- Ba4CoI2O12 in R-3m: r2SCAN absolute value of the spin moment μ$_{S}$ at the Co site (SOC included) 2.56 Bohr magnetons
- MnAl5 in C2/m: r2SCAN mean atomic volume 15.2 Å3/atom
- ordered ZnSe$_{0.5}$Te$_{0.5}$ in P3m1: MACE-MPA-0+D3(BJ) (machine-learned potential) (remark: without LO-TO splitting) top zone-centre optical mode 208 1/cm
- SrCu$_{5}$In$_{2}$ in Immm: r2SCAN ρλ product along the least favorable axis 15.4 ×10⁻¹⁶ Ω m²
- gallium(II) sulfide (GaS) in Pnnm, -1% uniaxial strain along [100]: r2SCAN mean atomic volume 22.7 Å3/atom; vs experimental value: unstrained GaS (P63/mmc): volume 21.57 Å³/atom (diffraction)
- NbPt$_{6}$Cu$_{5}$ in Cmmm: r2SCAN EFG V$_{zz}$ (Nb) -4.69 ×10²¹ V/m², quadrupole asymmetry parameter for niobium 0.45, modulus of the niobium nuclear quadrupole coupling e²Qq/h 36.3 MHz, max. NQR freq. (Nb) 5.94 MHz
- Mg$_{4}$Au$_{2}$Zn in R$\bar{3}$m: r2SCAN ρλ product along the least favorable axis 15.0 ×10⁻¹⁶ Ω m²
- Cu$_{2}$HgGeSe$_{2}$S$_{2}$ in C2: GW (G₀W₀@HSE06) renormalisation factor Z at the valence-band maximum 0.74, quasiparticle residue at the bottom of the conduction band 0.78
- AgSbS in Pnma: a search for surface states (r²SCAN+rVV10) (remark: may differ on a face or cut of like energy; a narrow gap among heavy atoms, without spin-orbit coupling) theoretical extent of unoccupied surface states into the band gap 0.00 eV, theoretical band gap narrowing due to occupied surface states 0.00 eV, theoretical combined extension of occupied and unoccupied surface states into the gap 0.00 eV
- NaRh2GeAs in I4mm: r2SCAN Bader volume averaged over Na sites 8.9 Å^3, Bader volume averaged over Rh sites 19.6 Å^3, Bader volume averaged over Ge sites 19.0 Å^3, Bader volume averaged over As sites 21.2 Å^3
- Rb$_{4}$P$_{2}$S$_{6}$·6H$_{2}$O in P2$_{1}$/c: r2SCAN Pugh ratio (K/G) 1.90, compressional wave velocity 3.48 km/s, transverse acoustic velocity 1.94 km/s, average sound velocity 2.16 km/s, θ$_{Debye}$ 254 K, κ$_{min}$ 0.64 W/(m·K)
- Ti$_{17}$CrO$_{3}$ in R3m: PBEsol ρ 4.94 g/cm^3, decomposition energy ΔE$_{d}$ (compound minus competing phases) 93 meV per atom, Fermi-level density of states 0.74 per eV per atom